Computed values

Q: What does r2SCAN give for monoclinic Ga3Co4Hf2 (C2/m)?
A: The DOS at the Fermi level (SOC included) is 0.32 per eV per atom.

Q: What does r2SCAN give for Sc2PdSi3 (Fmmm)?
A: The average QTAIM charge of Sc is 1.60 e, the average QTAIM charge of Pd is -1.56 e and the average QTAIM charge of Si is -0.55 e.

Q: What does r²SCAN+rVV10 give for NH3BH3 (Pmn21)?
A: The average volume per atom is 7.6 A^3/atom.
Experiment gives it a volume of 8.22 Å³/atom (200 K, diffraction).

Task: estimate the r2SCAN result for Mg3Rh4Bi (R-3m).
Answer: reflectance at a wavelength of 450 nm 53 %, reflectance at a wavelength of 550 nm 56 %, reflectance at a wavelength of 633 nm 54 % and reflectance at a wavelength of 650 nm 55 %

Task: estimate the PBEsol0 result for monoclinic PtSnS4 (P2/m).
Answer: calculated lowest direct bandgap 2.799 eV

Task: estimate the r2SCAN result for triclinic WGa15Cu16Se24S8 (P1).
Answer: elastic shear modulus 33 GPa and modulus of elasticity 86 GPa

Q: What does r²SCAN with spin–orbit coupling give for Ge4TeSe3 (Pmn21) (remark: The undoped crystal's own electrons and holes change the coefficient by 10 μV/K or more up to 10¹⁸ per cm³ at 600 K and up to 10¹⁹ at 900 K, and the second set's often at heavier doping and lower temperature too. Those values hang on the gap, and on giving electrons and holes the same relaxation time. r2SCAN usually makes a gap too narrow. HSE06 gives these bands a gap of 0.81 eV)?
A: The intrinsic carrier density at 300 K is 7.2e+13 cm⁻³, the intrinsic carrier density at 600 K is 1.4e+17 cm⁻³ and the intrinsic carrier density at 900 K is 2.7e+18 cm⁻³.

Task: estimate the HSE06 result for Hf3ZrTi2Au3Cu3 (Cmm2).
Answer: calculated band gap 0.00 eV

Task: estimate the r2SCAN result for tetragonal SnPt4Sr2Si3 (P-4m2).
Answer: ρ × λ (worst axis) 46.8 ×10⁻¹⁶ Ω m²

Task: estimate the r2SCAN result for interstitial Li in ZnIn2GeN4 (I-42m) (remark: may include the filling of a band).
Answer: binding energy (BE) of one additional Li atom 0.25 eV and single-Li insertion potential 0.25 V

Q: What does r²SCAN with HSE06 band edges give for monoclinic NaYPO4F (C2/m) (remark: only lower bounds)?
A: The p-type pinning level above the valence band edge is 1.55 eV and the n-type doping limit below the CBM is 2.47 eV.

Q: What does mBEEF give for Se_Ag in chalcopyrite GaAgS2 (1/8 substitution)?
A: The net spin magnetisation per cell is 0.999 μB and the maximum site-projected spin moment is 0.436 μB.

Task: estimate the r2SCAN result for Cu2B2SeS3 (C2) (remark: signs depend on the cell's orientation).
Answer: clamped-ion electro-optic coefficient r12 -0.29 pm/V, clamped-ion electro-optic coefficient r52 0.46 pm/V, clamped-ion electro-optic coefficient r32 0.47 pm/V, clamped-ion electro-optic coefficient r63 0.48 pm/V, clamped-ion electro-optic coefficient r61 -0.28 pm/V and clamped-ion electro-optic coefficient r43 0.49 pm/V

Q: What does r²SCAN+U give for monoclinic W2VAlO8 (P2/c)?
A: The heat capacity per unit mass at constant volume and 298 K is 0.374 J g⁻¹ K⁻¹.

Q: What does r2SCAN give for a (10-11) slab of rhombohedral Al8ZrC7 (R-3m) (top layer Zr, then Al)?
A: The workfunction is 3.92 eV.

Task: estimate the HSE06 result for orthorhombic C5H7BrO2 (P2_12_12_1).
Answer: calculated min. direct gap 5.46 eV and calculated band gap including spin-orbit coupling 5.27 eV